Compound, Symmetry, Case, Method, Enthalpy of formation [eV atom⁻¹], measured
rhombohedral YScSe₂, "R3̄m, rhombohedral", -, r2SCAN meta-GGA, -1.90, -
tetragonal VAu, "P4/mmm, tetragonal", -, DFT (PBEsol), 0.02, -
orthorhombic AgAu₂Sn, "Cmc2₁, orthorhombic", -, HSE06 hybrid DFT, -0.01, -
orthorhombic Li₂Mo₂O₅(SeO₃)₂, "Pmn2₁, orthorhombic", -, MS2, -1.64, -
YBiO2F2, P-4m2, -, r2SCAN meta-GGA, -2.99, -
tetragonal CeNi₂P₂, "I4/mmm, tetragonal", -, PET-OMat-S (machine-learned potential), -1.01, -
monoclinic In₂CrF₄, "P2/m, monoclinic", -, r²SCAN+U+rVV10, -2.12, -
monoclinic CuScSnSe₃, "P2₁/m, monoclinic", -, r2SCAN meta-GGA, -0.99, -
Cs4SrPu3O12, Im-3m, -, r2SCAN meta-GGA, -2.59, -
triclinic Na₃LiTeO₅, "P1̄, triclinic", -, r2SCAN meta-GGA, -1.76, -
orthorhombic K₄TlPu₃O₁₂, "Fmmm, orthorhombic", -, r2SCAN meta-GGA, -2.35, -
gray arsenic, -, -, rev-vdW-DF2, 0.00, As (yellow): formation enthalpy = 14.6 kJ/mol (relative to gray arsenic)
β-lithium aluminide, "Fd3̄m, cubic", -, vdW-DF2, -0.26, formation enthalpy = -0.252 eV/atom (experimental value quoted from Barin's thermochemical tables)
tetragonal Mo₉Si, "P4/m, tetragonal", NSP calculation, r2SCAN meta-GGA, -0.03, -
tetragonal Mg₃Au₄Al, "P4/mmm, tetragonal", -, r2SCAN meta-GGA, -0.55, -
YCoSn, Pnma, -, r2SCAN meta-GGA, -0.50, -